Electron affinity
- gallium: 0.30 eV
- fluorine: 3.40 eV